Computed values

monoclinic Na2SeS3 (P21/c, monoclinic) / r2SCAN / V/N: 24.1 Å^3/atom
cubic PuBaO3 (Pm-3m, cubic) / r2SCAN / V/N: 17.0 Å^3/atom [measured: PuBaO3 (Pnma): volume = 16.84 Å³/atom (diffraction)]